First-principles data

- Pb₂SSe (No. 166), P_S center, under +1.5% of biaxial strain in the (0001) plane ({111} on the underlying cubic axes), 14.3% P: r2SCAN meta-GGA theoretical largest eigenvalue gap in the neighborhood of the Fermi level 0.474 eV, theoretical electronic gap between occupied and empty levels 0.000 eV; vs experiment: undoped PbS0.5Se0.5 (alloy, Fm-3m): band gap 0.33 eV (300 K)
- Ca₂Hf₃Ta₂O₁₃ (No. 1): HSE06 hybrid DFT theoretical E_g^dir 5.37 eV
- half-Heusler MgCuSb: GGA-PBEsol heat of formation -0.3 eV per atom
- CSi3 (R3m): r2SCAN meta-GGA cell volume per atom 15 Å³/atom
- BaPb₂P₂ (No. 164): r2SCAN+rVV10 static dielectric constant ε_0 17
- CrAsBr (No. 156), isolated sheet, 1 layer: rev-vdW-DF2 cleavage energy E_cl 0.4 J m-2
- Li2CaGeO4 (I-42m), +4.5% biaxial strain in the (001) plane: HSEsol theoretical bandgap energy 5.6 eV
- BiGaO₃ (No. 148): HSE06 hybrid DFT theoretical bandgap energy 4.3 eV
- Ag₂PtCl₆ (No. 225): GGA-PBEsol heat of formation -0.3 eV per atom
- C54 TiSi₂: GGA-PBEsol DOS within ~0.2 eV of E_F 0.363 states/eV per atom, directionally averaged bare plasma frequency 5.140 eV, orientationally averaged ρλ figure of merit 12.24 10⁻¹⁶ Ω m²; vs experiment: plasma energy 4.2 eV (Drude fit to optical constants)
- ZrTiS₄ (No. 11), neutral Sᵢ center, 24-atom cell: HSE06 hybrid DFT theoretical largest eigenvalue gap in the neighborhood of the Fermi level 1.175 eV, theoretical electronic gap between occupied and empty levels 1.175 eV
- PaAl₂ (No. 227): r2SCAN meta-GGA net magnetic moment μ 0.0 μB per atom